Computed values

Formula & Case & Functional & Remark & Highest Γ-point phonon frequency [cm^-1] & experimental value \\
\hline
epsilon-InSe & under uniaxial strain of -1% in the [0001] direction & rev-vdW-DF2 & without LO-TO splitting & 218 & unstrained InSe (P-6m2): highest zone-centre phonon 226 cm⁻¹ (Raman scattering) \\